Task: estimate the r²SCAN result for Sc$_{2}$SbSe in Pnma.
Answer: elastic constant (C44) 49.0 GPa, elastic constant (C55) 67.1 GPa and elastic constant (C66) 49.6 GPa

Task: estimate the r²SCAN result for LaScZnGa in F$\bar{4}$3m.
Answer: reflectance (450 nm) 54 %, reflectance (550 nm) 54 %, reflectance (633 nm) 59 % and reflectance (650 nm) 59 %

Q: What does HSE06 give for InGaN$_{2}$ in I$\bar{4}$2d?
A: The computed least direct gap is 1.50 eV and the computed band gap with spin-orbit coupling is 1.51 eV.
When In0.5Ga0.5N (alloy, wurtzite, P63mc) is measured, the band gap is 1.75 eV (film, 295 K, optical absorption).

Task: estimate the r²SCAN result for Ba$_{5}$Sn$_{4}$ in C2/m.
Answer: mean Bader basin volume (Ba) 33.5 Å³ and mean Bader basin volume (Sn) 50.8 Å³

Task: estimate the r2SCAN and r2SCAN+rVV10 result for BaS2 in Immm.
Answer: static permittivity 9.5

Q: What does r²SCAN give for Ba$_{3}$AgSn in P2$_{1}$/m?
A: The states at the Fermi level per eV per atom of its element (Ba 5d) is 0.47, the states at the Fermi level per eV per atom of its element (Ag 4d) is 0.012, the states at the Fermi level per eV per atom of its element (Sn 5s) is 0.029 and the states at the Fermi level per eV per atom of its element (Sn 5p) is 0.18.

Task: estimate the r2SCAN+rVV10 result for strontium hydrogen selenite in P$\bar{1}$.
Answer: energy above hull 0.0 meV/atom, cohesive energy 4.13 eV/atom and density 3.87 g/cm³

Q: What does r²SCAN give for $\mathrm{Ti_{i}}$ in a-W$_{0.25}$O$_{0.75}$ (mean over sites) (remark: the same calculation in HSE06 failed its lab check; a learned potential made the glass)?
A: The transition level above valence band (+4/+3) is 2.20 eV.

Q: What does GGA-PBEsol give for CsNaLiLaI$_{6}$ in R3?
A: The mean electronic relative permittivity is 3.797, the long-wavelength refractive index (mean over directions) is 1.949 and the birefringence (extraordinary less ordinary index) is -0.031.

Q: What does r2SCAN+rVV10 with HSE06 band edges give for a Ni$_{3}$Sn$_{4}$(100) [C2/m]/AgAlS$_{2}$(110) [I$\bar{4}$2d] Schottky contact (remark: this method failed a lab check: a barrier's change between two metals on one substrate)?
A: The electron barrier is 1.31 eV and the hole barrier is 1.88 eV.

Task: estimate the r²SCAN result for Ba2Pt4CuZn3 in P-4m2.
Answer: unscreened plasma energy of free electrons 3.47 eV, least unscreened plasma energy over polarisations 2.61 eV, lowest plasmon 20.53 eV, plasmonic quality −ε1/ε2 at 633 nm 0.10, sunlight absorbed by an opaque piece 43 % and daylight through a 10 nm film 32 %

Q: What does r²SCAN give for Sm$_{2}$Pt$_{6}$P$_{3}$ in I4$_{1}$/amd?
A: The resistivity times mean free path along worst axis is 133 ×10⁻¹⁶ Ω m².

Q: What does r²SCAN give for YScAgAu in F$\bar{4}$3m?
A: The states at Fermi level with spin-orbit coupling is 0.59 per eV per atom.

Task: estimate the r2SCAN+D3(BJ) result for TiPt$_{4}$S$_{4}$Se$_{6}$ in P3m1 (+6.75% shear strain between [1-100] and [0001]).
Answer: density of states within about 0.4 eV of the Fermi level 0.189 states/eV per atom, energy relative to the unstrained cell 2.625 meV/atom and shear stress -0.126 GPa

Task: estimate the r2SCAN+rVV10 result for BiTe in P-3m1.
Answer: absorption of a small sphere in water (400 to 700 nm) 6.4 μm²/μm³ and absorption of a small sphere in water (700 to 1350 nm) 1.7 μm²/μm³

Task: estimate the r2SCAN+rVV10 result for C$_{7}$H$_{16}$AgB$_{11}$N$_{4}$ in P$\bar{1}$.
Answer: energy above hull 442 meV/atom, cohesive energy 4.70 eV/atom and density 1.65 g/cm³

Q: What does r²SCAN give for Cu$_{2}$Au$_{2}$Zn$_{7}$ in C2/m (remark: metallic, and in good metals electrons carry most of the heat)?
A: The bulk over shear modulus is 2.48, the longitudinal sound speed is 4.20 km/s, the transverse sound speed is 2.15 km/s, the mean sound speed is 2.41 km/s, the Debye temperature is 294 K and the minimum lattice thermal conductivity is 0.80 W/(m K).

Q: What does r²SCAN give for Mg$_{8}$Pd$_{2}$Zn in Cm?
A: The wavelength (dip in reflectance) is 720 nm and the reflectance (dip in reflectance) is 73 %.

Q: What does r²SCAN give for Cr$_{3}$Rh$_{4}$Ge in I4/mmm?
A: The states at the Fermi level per eV per atom of its element (Cr 3d) is 0.82, the states at the Fermi level per eV per atom of its element (Rh 4d) is 0.56, the states at the Fermi level per eV per atom of its element (Ge 4s) is 0.068 and the states at the Fermi level per eV per atom of its element (Ge 4p) is 0.21.

Task: estimate the r²SCAN result for Zn5TeSe4 in R3m.
Answer: nearest neighbours (Zn–Se) 2.44 Å and nearest neighbours (Zn–Te) 2.57 Å

Task: estimate the PBEsol+SOC result for BaFeSb$_{2}$O$_{6}$ in R3.
Answer: largest spin moment on one atom 3.659 μB and largest orbital moment on one atom, in size 0.027 μB

Task: estimate the r²SCAN result for ScAgSe$_{2}$ in P2/m.
Answer: mean electron mass 0.76 m_e

Task: estimate the r2SCAN+rVV10 result for monolayer MoS2 on NbSe2.
Answer: unrelaxed work of separation 0.306 J/m², spacing 3.35 Å, work function of the contact 5.79 eV and change of vacuum level on adding the sheet -0.157 eV

Q: What does HSE06+SOC give for the interface of AlAsSb (Sb content 75%) with In$_{0.625}$Ga$_{0.375}$As$_{0.6875}$Sb$_{0.3125}$ grown on GaSb(110)?
A: The electron barrier from the first layer into the second is -1.140 eV, the hole barrier from the first layer into the second is -0.198 eV, the computed first layer's gap is 1.462 eV and the computed second layer's gap is 0.125 eV.